Simulation summary

[HSE06] double perovskite Ba2YSbO6: calculated min. direct gap = 5.84 eV
[r²SCAN+rVV10] RbAgAc2Se4 [R-3m]: calculated min. direct gap = 2.59 eV
[HSE06] cubic Li3TaSe4 [P-43m, cubic]: calculated min. direct gap = 3.80 eV
[r²SCAN0] hexagonal KZnP3O9 [P-6c2, hexagonal]: calculated min. direct gap = 8.19 eV, density ρ = 3.07 g/cm^3, energy above the lowest-energy combination of other phases = 11 meV per atom
[HSE06] orthorhombic Fr2CeI4Br2 [Imm2, orthorhombic]: calculated min. direct gap = 1.91 eV
[HSE06] hexagonal SrO [P6_3/mmc, hexagonal]: calculated min. direct gap = 4.03 eV; vs experimental value: SrO (NaCl structure, Fm-3m): smallest direct gap = 5.79 eV (2 K, at X)
[r²SCANh] tetragonal Lu2Bi2O5Br2 [P-4m2, tetragonal]: calculated min. direct gap = 3.38 eV, density ρ = 8.19 g/cm^3, energy above the lowest-energy combination of other phases = 133 meV per atom
[HSE06] Ruddlesden-Popper SrLa2Al2O7 [I4/mmm]: calculated min. direct gap = 4.68 eV
[HSE06] Cs6AuO2I [P-6m2]: calculated min. direct gap = 2.64 eV
[HSE06] hexagonal SrGaAsO [P6_3mc, hexagonal]: calculated min. direct gap = 2.16 eV
[HSE06] triclinic Ba6PtI10 [P-1, triclinic]: calculated min. direct gap = 2.96 eV
[HSE06] cubic UO3 [Pm-3m, cubic]: calculated min. direct gap = 3.63 eV, calculated fundamental gap including spin–orbit effects = 2.39 eV; vs experimental value: band gap = 2.17 eV (experimental value quoted from Idriss); UO3 (P21): band gap = 2.17 eV (experimental value quoted from Idriss)
[HSE06] triclinic Rb2I6BrCl [P1, triclinic]: calculated min. direct gap = 2.64 eV
[r²SCAN] AgCd(NO2)3 [C2]: calculated min. direct gap = 2.23 eV
[HSE06] orthorhombic Rb2VOF5 [Imm2, orthorhombic]: calculated min. direct gap = 4.99 eV
[LDA] tetragonal MgMnSe2 [I-42d, tetragonal]: calculated min. direct gap = 1.70 eV
[r²SCAN] monoclinic Cs3FeAuO4 [C2/c, monoclinic]: calculated min. direct gap = 1.10 eV
[HSE06] PbHfF6 [P-31c]: calculated min. direct gap = 7.17 eV, density ρ = 5.36 g/cm^3, energy above the lowest-energy combination of other phases = 19 meV per atom
[HSE06] triclinic TlI2 [P-1, triclinic]: calculated min. direct gap = 1.60 eV
[r²SCANh] CsF [P63/mmc]: calculated min. direct gap = 7.23 eV, density ρ = 4.65 g/cm^3; vs experimental value: CsF (NaCl structure, Fm-3m): density = 4.638 g/cm³ (298 K, X-ray density, X-ray diffraction)
[HSE06] KAlTe2 [I-42d]: calculated min. direct gap = 3.04 eV, density ρ = 3.62 g/cm^3
[r²SCAN+D4] POF3 [R-3m]: calculated min. direct gap = 6.95 eV
[HSE06] monoclinic Mn2O3 [C2/c, monoclinic]: calculated min. direct gap = 2.44 eV, density ρ = 5.04 g/cm^3; vs experimental value: Mn2O3 (bixbyite, Ia-3): density = 5.027 g/cm³ (X-ray density from cell volume, diffraction); Mn2O3 (ζ, perovskite, P-1): band gap = 0.45 eV (direct)
[HSE06] SrGa2O4 [I-4]: calculated min. direct gap = 4.88 eV, density ρ = 4.50 g/cm^3, energy above the lowest-energy combination of other phases = 62 meV per atom
[HSE06] vacancy-ordered double perovskite K2TiCl6 [Fm-3m]: calculated min. direct gap = 3.45 eV
[HSEsol] 2H-PbI2 [P-3m1]: calculated min. direct gap = 2.90 eV, density ρ = 5.97 g/cm^3, energy above the lowest-energy combination of other phases = -697 meV per atom; vs experimental value: band gap = 2.3 eV (hexagonal, 300 K, direct), density = 6.16 g/cm³ (2H)
[r²SCAN] tetragonal Sr2NiO2Cl2 [I4/mmm, tetragonal]: calculated min. direct gap = 1.28 eV
[HSE06] orthorhombic Ga2AsSeBr [Pmn2_1, orthorhombic]: calculated min. direct gap = 2.26 eV, density ρ = 4.35 g/cm^3, energy above the lowest-energy combination of other phases = 2 meV per atom
[HSE06] rhombohedral LiTaO3 [R-3c, rhombohedral]: calculated min. direct gap = 4.90 eV, density ρ = 7.41 g/cm^3, energy above the lowest-energy combination of other phases = 15 meV per atom; vs experimental value: LiTaO3 (3m, R3c): density = 7.45 g/cm³ (single crystal); LiTaO3 (R3c): smallest direct gap = 4.9 eV (298 K)
[HSE06] monoclinic Li5In2Al3S10 [C2, monoclinic]: calculated min. direct gap = 4.01 eV
[r²SCAN+U] tetragonal Ba2CeMoO6 [P4/mnc, tetragonal]: calculated min. direct gap = 1.18 eV
[HSE06] orthorhombic ZnGaAsTe [Pmn2_1, orthorhombic]: calculated min. direct gap = 1.35 eV